formula & symmetry & case & measured & method & remark & highest Γ-point phonon frequency [cm⁻¹] \\
\hline
K₂V₃O₈ fresnoite & - & - & highest zone-centre phonon = 972 cm⁻¹ (fresnoite, single crystal, polarised Raman scattering) & r²SCAN+U & without LO-TO splitting & 1009 \\
NaICl₂ & P6₃/mmc, no. 194 & - & - & PET-OMAD-S+D3(BJ) (machine-learned potential) & without LO-TO splitting & 298 \\
SrO4Br2 & Ccce & - & - & PBEsol+D3(BJ) & doubtful: it relaxed to a cell whose proportions differ from the given one's by over 8%; without LO-TO splitting & 704 \\
Y₂Ir₂Cu & Immm, no. 71 & under uniaxial strain of -4.5% in the [010] direction, other dimensions fixed & - & DFT (PBEsol) & without LO-TO splitting & 253 \\
Ca(BF₄)₂ & C2/m, no. 12 & - & - & r²SCAN+rVV10 & has imaginary modes; without LO-TO splitting & 1059 \\
In₄GeS₃ & I4/mmm, no. 139 & - & - & DFT (PBEsol) & without LO-TO splitting & 211 \\
γ-CuBr & F-43m & - & highest zone-centre phonon = 138 cm⁻¹ (single crystal, 80 K, Raman) & DFT (LDA) & without LO-TO splitting & 160 \\
AgCuAu₃Sn₃ & P3m1, no. 156 & - & - & PET-OMat-S (machine-learned potential) & without LO-TO splitting & 204 \\
zincblende BP & - & - & highest zone-centre phonon = 794 cm⁻¹ (zinc blende, 300 K, Raman scattering) & vdW-DF2 & without LO-TO splitting & 772 \\
Cs₂NaZnF₆ & Fm3̄m, no. 225 & - & - & SevenNet-0 (machine-learned potential) & without LO-TO splitting & 349 \\
Nb₅Mn₄Co & P4/mmm, no. 123 & - & - & PET-OMat-S (machine-learned potential) & without LO-TO splitting & 278 \\
Ge₂ZrTiO₆ & Pm, no. 6 & - & - & MACE-MPA-0 (machine-learned potential) & without LO-TO splitting & 671 \\